* VNa2CsO4 (No. 121): HSE06 calculated bandgap 5.3 eV
* Ca2AgSb (Fm-3m): HSE06 calculated bandgap 0.0 eV
* ScLaSr3N4 (No. 14): r2SCAN calculated bandgap 1.3 eV
* Rh2MgGe (No. 225): r2SCAN calculated bandgap 0.0 eV
* PbZnAg2O4 (No. 82): HSE06 calculated bandgap 0.3 eV
* CsCuS6 (P-1): HSE06 calculated bandgap 1.9 eV; vs observed: band gap 2.2 eV
* PbS3 (No. 11), under 3 GPa: r2SCANh (remark: doubtful) calculated bandgap 0.3 eV
* ordered Ge0.625Si0.375 (No. 115): HSE06 calculated bandgap 1.0 eV
* chalcopyrite CuBSe2 (I-42d), -3% biaxial strain in the (001) plane: HSE06 calculated bandgap 2.7 eV
* ZnSi2O5 (No. 191): r2SCAN calculated bandgap 3.2 eV
* VMnRb2S4 (No. 70): HSE06 calculated bandgap 1.8 eV
* Mn3CdBr8 (No. 166): HSE06 calculated bandgap 3.8 eV
* titanium orthosilicate (No. 65): HSE06 calculated bandgap 2.7 eV
* UTl3Ge2Se6 (No. 12): HSE06 calculated bandgap 1.5 eV
* pavonite (Bi3AgS5), +3% biaxial strain in (100), no Poisson relaxation: HSE06 calculated bandgap 1.1 eV; vs observed: unstrained Bi3AgS5 (C2/m): band gap 0.6 eV (polycrystal, 295 K, diffuse reflectance absorption edge)
* Ga3Zn4Ba2Ge (No. 115): r2SCAN calculated bandgap 0.0 eV